DFT results

Task: estimate the r2SCAN meta-GGA result for orthorhombic CrZrSi2 (space group Pbam, no. 55).
Answer: bulk modulus 136 GPa

Task: estimate the r2SCAN with hybrid band edges result for GaSb covered by SiZrO4 (remark: a learned potential made the glass; this method failed its lab check).
Answer: electron barrier 2.404 eV and hole barrier 4.388 eV

Q: What does r2SCAN meta-GGA give for Si_O in non-crystalline Hf18.18N18.18O45.45Si18.18 (mean across sites, Fermi energy at the valence band edge, μ_Si from the element and the other chemical potential from the O2 molecule) (remark: the same calculation in HSE06 failed its lab check in oxides; a learned potential made the glass)?
A: The formation energy (charge +2) is 3.65 eV, the formation energy (charge +1) is 5.92 eV, the formation energy (charge 0) is 7.55 eV, the formation energy (charge -1) is 10.45 eV and the formation energy (charge -2) is 13.21 eV.

Task: estimate the PBEsol+SOC result for trigonal ZrHf2S4Te2 (space group P-3m1, no. 164).
Answer: density of states within about 0.2 eV of the Fermi level 0.253 states/eV per atom

Task: estimate the r2SCAN meta-GGA result for orthorhombic Pt3Fe (space group Pmmn, no. 59).
Answer: plasma frequency 4.60 eV, rms Fermi velocity 4.34 ×10⁵ m/s, resistivity times mean free path 12.4 ×10⁻¹⁶ Ω m², lowest plasma frequency 4.23 eV, highest plasma frequency 4.87 eV and resistivity times mean free path along best axis 11.8 ×10⁻¹⁶ Ω m²

Q: What does r2SCAN with HSE06 band edges give for O vacancy in Y3CuO6 (space group P-1) (site 2i at 0.48 0.74 0.98) (remark: further charges may be stable)?
A: The unpaired electrons (charge +2) is 0.00 and the unpaired electrons (charge +1) is 1.

Task: estimate the r2SCAN meta-GGA result for LaY5Al6 (space group Immm).
Answer: states at the Fermi level 0.37 per eV per atom

Q: What does r2SCAN+rVV10 give for trigonal GeP (space group P-3m1, no. 164)?
A: The electrons per atom (filled shells, Ge 4s) is 1.5, the band centre from the Fermi level (filled shells, Ge 4s) is -8.57 eV, the electrons per atom (filled shells, Ge 4p) is 2.4, the band centre from the Fermi level (filled shells, Ge 4p) is -4.94 eV, the electrons per atom (filled shells, P 3p) is 3.5 and the band centre from the Fermi level (filled shells, P 3p) is -5.05 eV.

Q: What does r2SCAN meta-GGA give for Li2MgSi (space group P-43m)?
A: The largest shear thickness coupling k2 is 0.2 %, the largest clamped film e31f is 0.16 C/m² and the largest harvesting figure is 0.11 GPa.

Task: estimate the r2SCAN meta-GGA result for the (11-20) surface of trigonal InSnRbCl6 (space group P312, no. 149) (7.0 Å thick film).
Answer: surface ionization energy 7.10 eV

Q: What does r2SCAN meta-GGA give for tetragonal Co9NaSi4 (space group I4/mcm, no. 140)?
A: The largest atomic moment is 1.64 μB, the magnetisation is 0.63 T, the size of the spin polarisation at Fermi level is 25 % and the lead of parallel spins over the best other order is 12 meV per magnetic atom.

Task: estimate the r2SCAN+rVV10 with HSE06 band edges result for tetragonal AgYTe2 (100) on a tetragonal HgCdTe2 (001) [zincblende (100)] substrate.
Answer: valence offset (film less substrate) -0.364 eV and conduction offset (film less substrate) 0.641 eV

Task: estimate the r2SCAN meta-GGA result for cubic GaRu2Sc (space group Fm-3m, no. 225).
Answer: formation energy -0.46 eV/atom

Q: What does HSE06 hybrid DFT give for trigonal Lu2O2S (space group P-3m1, no. 164)?
A: The calculated least direct gap is 4.24 eV and the calculated band gap with spin-orbit coupling is 4.12 eV.
In experiments on it, the band gap is 4.48 eV (powder, diffuse reflectance) and the optical gap is 4.48 eV (at an unstated temperature, by diffuse reflectance, on a powder).

Q: What does r2SCAN+rVV10 shifted to the HSE06 gap give for Ag14Sn2Te9 (space group P-1)?
A: The calculated onset above band gap is 0.19 eV, the onset of direct absorption at 10 per μm is 1.45 eV, the direct absorption at 589 nm is 36 per μm and the efficiency of an ideal solar cell 0.5 μm thick by direct absorption is 23.2 %.

Q: What does r2SCAN+rVV10 give for the (11-1) surface of monoclinic Cs2GeSe3 (space group C2/m, no. 12)?
A: The surface ionization energy is 4.41 eV.

Q: What does r2SCAN meta-GGA give for cubic TaAlBa2O6 (space group Fm-3m, no. 225) (+0.5% [001] uniaxial strain)?
A: The density is 7.563 g/cm³, the mean distance to the nearest neighbour is 2.147 Å, the shortest distance from Ta to its first shell of neighbours is 2.013 Å, the longest distance from Ta to its first shell of neighbours is 2.017 Å and the mean transverse strain is -0.161 %.

Q: What does r2SCAN+rVV10 give for cubic Bi3Ga4As (space group P-43m, no. 215)?
A: The quadrupole coupling size (Bi) is 55.6 MHz, the highest NQR line (Bi) is 9.26 MHz and the field gradient Vzz (As) is 0.00 ×10²¹ V/m².

Q: What does r2SCAN with HSE06 band edges give for Si_N in rhombohedral MgCN2 (space group R-3m, no. 166) (remark: further charges may be stable)?
A: The zero phonon line (electron capture at charge 0) is 1.72 eV, the relaxation energy (electron capture at charge 0) is 0.74 eV, the mean phonon energy (electron capture at charge 0) is 96 meV, the lower bound on the Huang Rhys factor (electron capture at charge 0) is 7.7, the classical barrier to nonradiative capture (electron capture at charge 0) is 0.32 eV and the emission peak if radiative (electron capture at charge 0) is 0.98 eV.

Q: What does r2SCAN+D4 give for Cs2Ac2SeS3 (space group Pm) (-0.8% uniaxial strain along [100])?
A: The mean electronic relative permittivity is 4.206 and the long-wavelength refractive index (mean over directions) is 2.051.

Task: estimate the r2SCAN+U result for orthorhombic ZnFeO5As (space group P212121, no. 19).
Answer: electron density of states mass 39 m_e, effective density of conduction states at 300 K 6e+21 per cm³, distance to the next conduction band of its spin 0.00 eV, hole mass 14 m_e, hole density of states mass 15 m_e and effective density of valence states at 300 K 1.4e+21 per cm³

Task: estimate the r2SCAN with HSE06 band edges result for Ba on Rb's site in Rb2PdF6 (space group Fm-3m) (remark: further charges may be stable; Its formation energy is below zero at every Fermi level, so either the crystal takes up this defect in bulk, or a competing phase that would limit it isn't listed).
Answer: zero phonon line (hole capture at charge 0) 2.25 eV, relaxation energy (hole capture at charge 0) 1.52 eV, mean phonon energy (hole capture at charge 0) 43 meV, lower bound on the Huang Rhys factor (hole capture at charge 0) 35.3, classical barrier to nonradiative capture (hole capture at charge 0) 0.09 eV and emission peak if radiative (hole capture at charge 0) 0.73 eV

Q: What does r2SCAN+rVV10 with HSE06 band edges give for Pr on Cd's site in CdIn2GeAs4 (space group I-42m) (in the growth that favours it most)?
A: The formation energy with Fermi level in mid gap is 1.70 eV.

Q: What does r2SCAN meta-GGA give for Tc3Pd (space group P63/mmc)?
A: The net magnetic moment is 0.00 μB/atom.

Q: What does r2SCAN meta-GGA give for monoclinic WSr3O6 (space group P21/c, no. 14)?
A: The elastic constant (C11) is 183 GPa, the elastic constant (C12) is 101 GPa, the elastic constant (C13) is 73.3 GPa, the elastic constant (C22) is 194 GPa, the elastic constant (C23) is 66.2 GPa and the elastic constant (C33) is 200 GPa.

Task: estimate the r2SCAN meta-GGA result for hexagonal IrRhZr (space group P63/mmc, no. 194).
Answer: interband ε2 (0.5 eV) 43, interband ε2 (0.75 eV) 28, interband ε2 (1 eV) 22, interband ε2 (1.25 eV) 18, interband ε2 (1.5 eV) 20 and interband ε2 (2 eV) 24

Q: What does HSE06 hybrid DFT give for tetragonal LaAs2O4Br (space group P4/mmm, no. 123)?
A: The lowest optical phonon at the zone centre (negative if imaginary) is -295.8 cm⁻¹.

Task: estimate the r2SCAN meta-GGA result for orthorhombic AlIn4As2Sb3 (space group Imm2, no. 44).
Answer: formation energy -0.29 eV/atom

Task: estimate the r2SCAN meta-GGA result for tetragonal Pt5Pd2Zr (space group I4/mmm, no. 139).
Answer: quadrupole coupling size (Pd) 19.0 MHz and highest NQR line (Pd) 5.69 MHz

Task: estimate the r2SCAN meta-GGA result for ScAuSn (space group P63mc).
Answer: interband ε2 (0.5 eV) 2.8, interband ε2 (0.75 eV) 11, interband ε2 (1 eV) 22, interband ε2 (1.25 eV) 17, interband ε2 (1.5 eV) 21 and interband ε2 (2 eV) 24

Task: estimate the r2SCAN with HSE06 band edges result for Al on Hf's site in Hf3N4 (space group C2/m) (site 4i at 0.23 0 0.73).
Answer: transition level above valence band (+3/-1) 0.58 eV and transition level below conduction band (+3/-1) 1.31 eV

Q: What does r2SCAN meta-GGA give for Al8Sn (space group I4/mmm)?
A: The shear modulus is 24 GPa and the Young's modulus is 66 GPa.